Bi3O2SCl3 (Pm) was studied in r²SCAN+rVV10, where its mean atomic volume equals 21.4 Å^3/atom. Mo2Zr Laves phase was studied in PET-OMat-S (machine-learned potential), where its mean atomic volume equals 18.4 Å^3/atom. In experiments on it, the volume is 18.36 Å³/atom (diffraction). cubic gold (Fm-3m) (under 4 GPa) was studied in SevenNet-l3i5 (machine-learned potential), where its mean atomic volume equals 17.7 Å^3/atom. As measured, Au (Fm-3m) at ambient pressure has a volume of 16.96 Å³/atom (diffraction). L21 AlNi2V was studied in DFT-PBE, where its mean atomic volume equals 12.2 Å^3/atom. SrIn2P2 (R-3m) was studied in DFT (r2SCAN), where its mean atomic volume equals 26.4 Å^3/atom. Experiment gives SrIn2P2 (P63/mmc) a volume of 25.86 Å³/atom (90 K, diffraction). triclinic sodium niobium oxide (P-1) was studied in DFT (r2SCAN), where its mean atomic volume equals 13.5 Å^3/atom. Experiment gives NaNbO3 (Pbcm) a volume of 11.88 Å³/atom (diffraction). NaGaH4 (I41/a) was studied in DFT (r2SCAN), where its mean atomic volume equals 11.7 Å^3/atom. In experiments on NaGaH4 (Cmcm), the volume is 13.32 Å³/atom (diffraction). orthorhombic CaLiSi2 (Pnma) was studied in r²SCAN+rVV10, where its mean atomic volume equals 19.9 Å^3/atom. When it is measured, the volume is 20.26 Å³/atom (diffraction). Within PET-OMAD-S (machine-learned potential), cubic perovskite barium tin oxide (under 5 GPa) is found to have a mean atomic volume of 13.6 Å^3/atom. As measured, BaSnO3 (Pm-3m) at ambient pressure has a volume of 13.87 Å³/atom (diffraction). B3 aluminium antimonide (uniaxial [001] strain of +3%) was studied in DFT-PBEsol, where its mean atomic volume equals 29.5 Å^3/atom. As measured, unstrained AlSb (F-43m) has a volume of 28.86 Å³/atom (diffraction). Within r²SCAN+U, tetragonal Fe2MnO12Sb3 (I41md) is found to have a mean atomic volume of 11.0 Å^3/atom. Within DFT (r2SCAN), tetragonal LiMn2P2 (P-4m2) is found to have a mean atomic volume of 17.9 Å^3/atom. Within DFT-PBEsol, CaYbRhH6 (F-43m) is found to have a mean atomic volume of 9.8 Å^3/atom. Within MACE-MPA-0 (machine-learned potential), orthorhombic AsLi9Sb2 (Cmcm) is found to have a mean atomic volume of 18.6 Å^3/atom. tetragonal ClITl (I4/mmm) was studied in r²SCAN+rVV10, where its mean atomic volume equals 35.7 Å^3/atom. tetragonal Hf2N2TaW (P4mm) was studied in r²SCAN+SOC, where its mean atomic volume equals 14.3 Å^3/atom. Within PET-OMat-S+D3(BJ) (machine-learned potential), Pb3ZrTi2O9 (Pmm2) is found to have a mean atomic volume of 13.5 Å^3/atom. hexagonal Co5Ga6Sr (P6/mmm) was studied in DFT (r2SCAN), where its mean atomic volume equals 15.5 Å^3/atom. Within DFT-PBEsol, tetragonal BeCrFe4Ti2 (P4/mmm) is found to have a mean atomic volume of 11.0 Å^3/atom. rhombohedral LiTe2U (R-3m) was studied in hybrid DFT (HSE06), where its mean atomic volume equals 30.4 Å^3/atom. geikielite (magnesium metatitanate) (R-3) was studied in DFT (LDA), where its mean atomic volume equals 10.0 Å^3/atom. In experiments on it, the volume is 10.26 Å³/atom (diffraction). orthorhombic vanadia (Pna21) was studied in DFT (r2SCAN), where its mean atomic volume equals 14.6 Å^3/atom. In experiments on V2O5 (Pmmn), the volume is 12.91 Å³/atom (diffraction). Within PET-OMat-S (machine-learned potential), hexagonal zinc(II) selenide (under 0.5 GPa) is found to have a mean atomic volume of 23.4 Å^3/atom. In the lab, ZnSe (P63mc) at ambient pressure shows a volume of 22.39 Å³/atom (diffraction). trigonal gallia (P-3m1) was studied in hybrid DFT (HSE06), where its mean atomic volume equals 11.3 Å^3/atom. In the lab, Ga2O3 (C2/m) shows a volume of 10.44 Å³/atom (273 K, diffraction). orthorhombic samarium manganite was studied in DFT (r2SCAN), where its mean atomic volume equals 11.7 Å^3/atom. Measurements on it find a volume of 11.75 Å³/atom (diffraction). cubic Cl3KSiSr3 (Pm-3m) was studied in HSEsol, where its mean atomic volume equals 29.6 Å^3/atom. Within DFT (r2SCAN), orthorhombic Ca2NaO4Sc (Fmm2) is found to have a mean atomic volume of 12.8 Å^3/atom. Within r²SCAN+rVV10, NdAl3C3 (P-6m2) is found to have a mean atomic volume of 12.9 Å^3/atom. Within r²SCAN+rVV10, tetragonal Br4Cs2S (P4/mmm) is found to have a mean atomic volume of 40.6 Å^3/atom. Within DFT-PBEsol, KLaTi2O6 (Pmm2) is found to have a mean atomic volume of 11.8 Å^3/atom. monoclinic Co2Fe (C2/m) was studied in DFT-PBEsol, where its mean atomic volume equals 10.7 Å^3/atom. orthorhombic MgNi2P (Pnma) was studied in DFT-PBEsol, where its mean atomic volume equals 12.4 Å^3/atom.